1. Mg4Rh3Pt (I4/mmm): r2SCAN energy above hull (E_hull) 1 meV per atom, cohesive energy Ec 4.21 eV per atom, Fermi-level density of states 0.41 per eV per atom, bare electronic specific heat coefficient γ 7.68 mJ/(mol K²), density ρ 8.39 g/cc, DFT+SOC formation energy -0.589 eV per atom
2. RaPtH3 (C2/c): r2SCAN energy above hull (E_hull) 44 meV per atom, cohesive energy Ec 3.42 eV per atom, Fermi-level density of states 0.14 per eV per atom, bare electronic specific heat coefficient γ 1.65 mJ/(mol K²), density ρ 8.38 g/cc, DFT+SOC formation energy -0.577 eV per atom
3. Y2Zn2Ge3 (Cmcm): r2SCAN energy above hull (E_hull) 116 meV per atom, cohesive energy Ec 3.81 eV per atom, Fermi-level density of states 0.17 per eV per atom, bare electronic specific heat coefficient γ 2.87 mJ/(mol K²), density ρ 6.26 g/cc
4. Zr2Zn16In (R3m): r2SCAN energy above hull (E_hull) 27 meV per atom, cohesive energy Ec 2.13 eV per atom, Fermi-level density of states 0.22 per eV per atom, bare electronic specific heat coefficient γ 9.9 mJ/(mol K²), density ρ 7.74 g/cc
5. FePt5Cu4 (P4/mmm): r2SCAN energy above hull (E_hull) 31 meV per atom, cohesive energy Ec 5.07 eV per atom, Fermi-level density of states 0.58 per eV per atom, bare electronic specific heat coefficient γ 13.7 mJ/(mol K²), density ρ 15.74 g/cc, DFT+SOC formation energy -0.194 eV per atom
6. VPd6Pt2 (Fmmm): r2SCAN energy above hull (E_hull) 2 meV per atom, cohesive energy Ec 4.73 eV per atom, Fermi-level density of states 0.98 per eV per atom, bare electronic specific heat coefficient γ 20.70 mJ/(mol K²), density ρ 13.55 g/cc, DFT+SOC formation energy -0.215 eV per atom
7. CaPd2Al5 (Immm): r2SCAN energy above hull (E_hull) 45 meV per atom, cohesive energy Ec 4.18 eV per atom, Fermi-level density of states 0.29 per eV per atom, bare electronic specific heat coefficient γ 5.52 mJ/(mol K²), density ρ 4.43 g/cc
8. Mg5Pd3Ag (P63/mcm): r2SCAN energy above hull (E_hull) 63 meV per atom, cohesive energy Ec 3.11 eV per atom, Fermi-level density of states 0.33 per eV per atom, bare electronic specific heat coefficient γ 7.02 mJ/(mol K²), density ρ 5.93 g/cc
9. YZrCo2Zn (Imm2): r2SCAN energy above hull (E_hull) 115 meV per atom, cohesive energy Ec 4.34 eV per atom, Fermi-level density of states 0.56 per eV per atom, bare electronic specific heat coefficient γ 6.55 mJ/(mol K²), density ρ 7.09 g/cc
10. La3MnAl3Si2 (P-62m): r2SCAN energy above hull (E_hull) 47 meV per atom, cohesive energy Ec 4.49 eV per atom, Fermi-level density of states 0.39 per eV per atom, bare electronic specific heat coefficient γ 8.28 mJ/(mol K²), density ρ 5.03 g/cc
11. Ta2FeB2 (Cmmm): r2SCAN energy above hull (E_hull) 43 meV per atom, cohesive energy Ec 7.27 eV per atom, Fermi-level density of states 0.20 per eV per atom, bare electronic specific heat coefficient γ 2.40 mJ/(mol K²), density ρ 12.88 g/cc, DFT+SOC formation energy -0.674 eV per atom
12. Pd8InGa2 (Immm): r2SCAN energy above hull (E_hull) 36 meV per atom, cohesive energy Ec 4.23 eV per atom, Fermi-level density of states 0.30 per eV per atom, bare electronic specific heat coefficient γ 7.8 mJ/(mol K²), density ρ 10.75 g/cc
13. skutterudite CeRu4Sb12: r2SCAN energy above hull (E_hull) 0.0 meV per atom, cohesive energy Ec 3.91 eV per atom, Fermi-level density of states 0.31 per eV per atom, bare electronic specific heat coefficient γ 12.4 mJ/(mol K²), density ρ 8.21 g/cc, DFT+SOC formation energy -0.391 eV per atom [observed: Sommerfeld coefficient = 80.1 mJ/(mol K²) (roughly)]
14. Pd2RhSn (P4/mmm): r2SCAN energy above hull (E_hull) 72 meV per atom, cohesive energy Ec 4.58 eV per atom, Fermi-level density of states 1.04 per eV per atom, bare electronic specific heat coefficient γ 9.84 mJ/(mol K²), density ρ 11.49 g/cc, DFT+SOC formation energy -0.355 eV per atom
15. Zr4Rh12P (Im-3m): r2SCAN energy above hull (E_hull) 0.0 meV per atom, cohesive energy Ec 6.20 eV per atom, Fermi-level density of states 0.76 per eV per atom, bare electronic specific heat coefficient γ 30.3 mJ/(mol K²), density ρ 10.47 g/cc
16. Ba4GeSI2 (P2/m): r²SCAN+rVV10 energy above hull (E_hull) 15 meV per atom, cohesive energy Ec 4.05 eV per atom, Fermi-level density of states 0.06 per eV per atom, bare electronic specific heat coefficient γ 1.20 mJ/(mol K²), density ρ 4.67 g/cc, DFT+SOC formation energy -1.672 eV per atom
17. CuRhSe4 (P2/m): r2SCAN energy above hull (E_hull) 7 meV per atom, cohesive energy Ec 3.58 eV per atom, Fermi-level density of states 0.11 per eV per atom, bare electronic specific heat coefficient γ 1.56 mJ/(mol K²), density ρ 6.46 g/cc
18. La2MgIr3As4 (P-4m2): r2SCAN energy above hull (E_hull) 76 meV per atom, cohesive energy Ec 5.17 eV per atom, Fermi-level density of states 0.34 per eV per atom, bare electronic specific heat coefficient γ 8.0 mJ/(mol K²), density ρ 10.07 g/cc, DFT+SOC formation energy -0.919 eV per atom
19. CaRh3O4 (Pm-3n): r2SCAN energy above hull (E_hull) 39 meV per atom, cohesive energy Ec 5.14 eV per atom, Fermi-level density of states 0.52 per eV per atom, bare electronic specific heat coefficient γ 9.76 mJ/(mol K²), density ρ 7.46 g/cc
20. LaCu2Ge2 (I4/mmm): r2SCAN energy above hull (E_hull) 0.0 meV per atom, cohesive energy Ec 4.50 eV per atom, Fermi-level density of states 0.29 per eV per atom, bare electronic specific heat coefficient γ 3.40 mJ/(mol K²), density ρ 7.55 g/cc
21. Ba2Pd4SnAs3 (P-4m2): r2SCAN energy above hull (E_hull) 56 meV per atom, cohesive energy Ec 4.03 eV per atom, Fermi-level density of states 0.54 per eV per atom, bare electronic specific heat coefficient γ 12.8 mJ/(mol K²), density ρ 7.93 g/cc, DFT+SOC formation energy -0.794 eV per atom
22. Sc4Mg3Ru (P4/mmm): r2SCAN energy above hull (E_hull) 8 meV per atom, cohesive energy Ec 3.67 eV per atom, Fermi-level density of states 0.54 per eV per atom, bare electronic specific heat coefficient γ 10.24 mJ/(mol K²), density ρ 3.37 g/cc
23. ZnFe2AsO4 (C2/c): r²SCAN+U energy above hull (E_hull) 389 meV per atom, Fermi-level density of states 0.03 per eV per atom, bare electronic specific heat coefficient γ 0.48 mJ/(mol K²), density ρ 5.77 g/cc
24. Fe4PdPt (F-43m): r2SCAN energy above hull (E_hull) 86 meV per atom, cohesive energy Ec 4.84 eV per atom, Fermi-level density of states 0.47 per eV per atom, bare electronic specific heat coefficient γ 6.66 mJ/(mol K²), density ρ 11.18 g/cc, DFT+SOC formation energy -0.092 eV per atom
25. Ca6Ni2Sn (Immm): r2SCAN energy above hull (E_hull) 67 meV per atom, cohesive energy Ec 3.03 eV per atom, Fermi-level density of states 0.46 per eV per atom, bare electronic specific heat coefficient γ 9.81 mJ/(mol K²), density ρ 3.14 g/cc, DFT+SOC formation energy -0.246 eV per atom
26. ZrNb2Sb (Cmcm): r2SCAN energy above hull (E_hull) 24 meV per atom, cohesive energy Ec 5.72 eV per atom, Fermi-level density of states 0.55 per eV per atom, bare electronic specific heat coefficient γ 5.20 mJ/(mol K²), density ρ 8.13 g/cc, DFT+SOC formation energy -0.447 eV per atom
27. Sn4BiSbTe2 (P2/m): r²SCAN+rVV10 energy above hull (E_hull) 63 meV per atom, cohesive energy Ec 3.11 eV per atom, Fermi-level density of states 0.58 per eV per atom, bare electronic specific heat coefficient γ 11.04 mJ/(mol K²), density ρ 7.26 g/cc, DFT+SOC formation energy -0.077 eV per atom
28. Sc2ZrNi9 (P63/mmc): r2SCAN energy above hull (E_hull) 14 meV per atom, cohesive energy Ec 5.04 eV per atom, Fermi-level density of states 0.84 per eV per atom, bare electronic specific heat coefficient γ 23.8 mJ/(mol K²), density ρ 7.63 g/cc
29. LiAcPd2Ge (I-4m2): r2SCAN energy above hull (E_hull) 18 meV per atom, cohesive energy Ec 4.18 eV per atom, Fermi-level density of states 0.55 per eV per atom, bare electronic specific heat coefficient γ 6.45 mJ/(mol K²), density ρ 8.58 g/cc, DFT+SOC formation energy -0.742 eV per atom
30. CrMo2Te4Se2 (R3m): r²SCAN+rVV10 energy above hull (E_hull) 109 meV per atom, cohesive energy Ec 3.84 eV per atom, Fermi-level density of states 0.25 per eV per atom, bare electronic specific heat coefficient γ 5.22 mJ/(mol K²), density ρ 7.12 g/cc, DFT+SOC formation energy -0.366 eV per atom
31. CuMn7(PO4)12 (P1): r²SCAN+U energy above hull (E_hull) 116 meV per atom, Fermi-level density of states 0.29 per eV per atom, bare electronic specific heat coefficient γ 46.9 mJ/(mol K²), density ρ 3.39 g/cc
32. Li2PdPb (F-43m): r2SCAN energy above hull (E_hull) 0.0 meV per atom, cohesive energy Ec 2.98 eV per atom, Fermi-level density of states 0.33 per eV per atom, bare electronic specific heat coefficient γ 3.12 mJ/(mol K²), density ρ 8.02 g/cc, DFT+SOC formation energy -0.465 eV per atom